DFT results

| crystal | symmetry | case | method | remark | result | experiment |
|---|---|---|---|---|---|---|
| PtSnTe | No. 29 | antimony on the tellurium site, in the growth environment that most promotes this defect | r2SCAN with HSE06 band edges | - | defect formation energy at mid-gap 0.50 eV | - |
| FeWO₄ | No. 13 | - | r2SCAN meta-GGA | - | maximum on-site magnetic moment 3.50 Bohr magnetons; magnetisation μ_0M 0.63 T; absolute spin polarisation at the Fermi level 100 %; energetic preference for ferromagnetism over the lowest-lying alternative ordering 5 meV per magnetic atom | ordered moment 4.75 μB (for Fe, 30 K, neutron powder diffraction) |
| Rb2Be2Si2O7 | Pnn2 | holes | HSE06 + SOC | - | 900 K Seebeck coefficient when doped to 1e+18 carriers per cubic centimeter 825 μV K⁻¹; 900 K Seebeck coefficient when doped to 1e+19 carriers per cubic centimeter 627 μV K⁻¹; 900 K Seebeck coefficient when doped to 1e+20 carriers per cubic centimeter 429 μV K⁻¹; 900 K Seebeck coefficient when doped to 1e+21 carriers per cubic centimeter 236 μV K⁻¹ | - |
| P₄S₃ | No. 62 | - | r2SCAN+rVV10 | - | band gap pressure coefficient -259 meV/GPa; calculated dE_g/d ln V 2.76 eV; calculated volume deformation potential of the minimum direct band gap 2.49 eV; hydrostatic bulk modulus 10.6 GPa | P4S3 (α, Pnma): bulk modulus 5.9 GPa (298 K, isothermal) |
| GaAlBi₂ | No. 160 | - | r2SCAN+rVV10 | - | N(E_F) 0.007 per eV per atom | - |
| YMgIr | Pnma | - | Eliashberg theory (on r2SCAN's linear response, with PBEsol's spin-orbit correction) | - | Sommerfeld constant from r2SCAN with any spin-orbit coupling correction included 4.13 mJ/(mol K²); r2SCAN superconducting critical temperature from the anisotropic Eliashberg equations with any spin–orbit coupling (SOC) correction applied 0.0 K; r2SCAN electron-phonon coupling constant λ including any spin-orbit correction 0.27; T_c from the isotropic Eliashberg equations using r2SCAN with any SOC correction applied 0.0 K; λ_ep⟨(ħω)²⟩ 72 meV²; α²F-weighted log-average phonon energy from r2SCAN, including any correction for SOC 12.3 meV | - |
| Y₂Pd₄P₃ | No. 119 | - | r2SCAN meta-GGA | - | ρ_a(300 K) 46 μΩ·cm; electrical resistivity along the c axis at 300 K 810 μΩ·cm | - |
| NaHoS₂ | No. 166 | for T = 600 K | r2SCAN meta-GGA | - | third- to second-order force ratio F_3/F_2 in percent at classical thermal displacements 28; 100 × τ_4ph⁻¹/τ_total⁻¹ for heat-carrying modes 16; percentage contribution of tunneling to thermal conductivity 6 | - |
| PbO2 | Pnma | - | SevenNet-0 (machine-learned potential) | - | minimum optical phonon frequency ω_min at the Γ point (imaginary modes negative) 47.31 cm⁻¹ | - |
| Fe₃O₄ | No. 74 | - | r2SCAN+U | - | calculated E_g 0.5 eV | - |
| K4Ni(N3)6·2H2O | P-1 | - | r2SCAN meta-GGA | - | net spin moment 0.0 μB/atom | - |
| MgCu₂SiS₂Se₂ | No. 42 | - | HSE06 hybrid DFT | - | calculated widest gap in the density of states around E_F 2.435 eV; calculated energy gap between occupied and unoccupied states 2.435 eV | - |
| bixbyite In2O3 | Ia-3 | Al on In's site next to Mo on In's site | PBE0 | - | binding energy E_b for (Al_In-Mo_In)••• formed from Al_In× + Mo_In••• (> 0 is attractive) 0.17 eV; binding energy E_b for (Al_In-Mo_In)•• formed from Al_In× + Mo_In•• (> 0 is attractive) 0.10 eV; binding energy E_b for (Al_In-Mo_In)• formed from Al_In× + Mo_In• (> 0 is attractive) -0.01 eV | - |
| HgZn₄S₃Se₂ | No. 160 | - | PET-OMAD-S (machine-learned potential) | without LO-TO splitting | maximum zone-center phonon frequency (no LO-TO splitting) 329 cm⁻¹ | - |
| BaReF6 | R-3m | (11-20) surface, 3.7 Å film | HSE06 hybrid DFT | - | specific surface energy 0.2 J/m2 | - |
| SmBiO4 | C2/c | - | r2SCAN meta-GGA | 4f levels left out | hull distance 7 meV per atom; D_calc 8.48 g cm⁻³; formation energy E_f calculated with spin–orbit coupling (SOC) -2.106 eV/atom | - |
| PdGaSn | No. 216 | - | r2SCAN meta-GGA | - | intraband plasma frequency 7.63 eV; rms electron group velocity at E_F 11.6 ×10⁵ m/s; λ × ρ_0 10.4 ×10⁻¹⁶ Ω m² | - |
| Zn₅In | No. 12 | - | r2SCAN meta-GGA | - | Zn-3d N(E_F) per eV per Zn atom 0.007; In-5s N(E_F) per eV per In atom 0.080; In-5p N(E_F) per eV per In atom 0.34 | - |
| Y₈NTe₄Se₃ | No. 166 | - | r2SCAN+rVV10 | - | avg. Im ε_inter for λ from 800 to 2500 nm 24 | - |
| CaMn₂Bi₂ | No. 11 | - | r2SCAN meta-GGA | - | F_vib(50 K) 19 meV per atom; F_vib(100 K) 12 meV per atom; F_vib(200 K) -17 meV per atom; F_vib(298 K) -57 meV per atom; F_vib(600 K) -225 meV per atom; F_vib(1000 K) -508 meV per atom | - |
| BaHfN₂ | No. 129 | - | r2SCAN meta-GGA | - | B/G ratio 2.50; longitudinal wave speed c_L 4.65 km s⁻¹; transverse wave speed c_T 2.38 km s⁻¹; average sound speed v_avg 2.66 km s⁻¹; Debye temp. 303 K; minimum lattice contribution to the thermal conductivity 0.76 W m-1 K-1 | - |
| 2H delafossite AgAlO₂ | - | - | r2SCAN+D3(BJ)-ATM | without LO-TO splitting | maximum zone-center phonon frequency (no LO-TO splitting) 813 cm⁻¹ | AgAlO2 (3-layer polytype, R-3m): highest zone-centre phonon 711 cm⁻¹ (powder, Raman) |
| NaPtRhO₄ | No. 74 | - | r2SCAN meta-GGA | - | density-of-states mass of conduction electrons 3.4 mₑ; N_C (300 K) 1.6e+20 per cm³; CB1–CB2 separation 0.00 eV; effective mass (holes) 7.4 mₑ; valence band DOS mass 17 mₑ; effective valence band density of states (300 K) 1.7e+21 per cm³ | - |
| Cu₂VTe₂ | No. 166 | - | r2SCAN+rVV10 | - | calculated E_g (direct) 1.01 eV | - |
| pyrope (Mg₃Al₂Si₃O₁₂) | - | - | MS2 | without LO-TO splitting | maximum zone-center phonon frequency (no LO-TO splitting) 1061 cm⁻¹ | - |
| KCu2MnCl8 | P-1 | - | r2SCAN+U+rVV10 shifted to the HSE06 gap | - | long-wavelength limit of the optical refractive index n_∞ 2.00; high-frequency relative permittivity 4.00; real refractive index (589 nm) 2.15; birefringence Δn at long wavelengths 0.263; Δn at 589 nm 0.577; direct absorption onset at α = 1 μm⁻¹ 1.74 eV | - |
| Cu2PSe4F | I4/mmm | - | r2SCAN+rVV10 | - | formation energy per atom -0.3 eV/atom | - |
| Si₃Ge₁₁ | No. 160 | - | r2SCAN meta-GGA | - | harmonic average of the effective mass of holes over crystal directions 0.103 mₑ | - |
| Ba₂Au₃Zn₄Ga | No. 115 | - | r2SCAN meta-GGA | - | intraband plasma frequency 4.09 eV; rms electron group velocity at E_F 5.59 ×10⁵ m/s; λ × ρ_0 18.3 ×10⁻¹⁶ Ω m²; lowest Drude plasma frequency 2.95 eV; largest principal plasma frequency 4.55 eV; resistivity–mean free path product along the best axis 14.7 ×10⁻¹⁶ Ω m² | - |
| MgCd₄Se₅ | No. 82 | - | r2SCAN with independent particles and G0W0's gap, where absorption reaches 1 per μm | - | absorption onset (α = 1 μm⁻¹) 2.27 eV | - |
| Rb₃TiF₇ | No. 127 | - | r2SCAN meta-GGA | - | dν/dP of the highest-wavenumber mode 7.3 cm-1/GPa; Grüneisen constant of the highest-frequency vibration 0.33; minimum mode Grüneisen parameter for frequencies at or above 50 cm-1 0.18; incompressibility 29 GPa | - |
| La2S3 | Pnma | S vacancy, site 4c at 0.37 0.25 0.57 | r2SCAN+rVV10 with HSE06 band edges | further charges may be stable | ε(+/2+) − E_v 1.65 eV; E_c − ε(+/2+) 0.08 eV; ε(0/+) − E_v 1.71 eV; E_c − ε(0/+) 0.02 eV | - |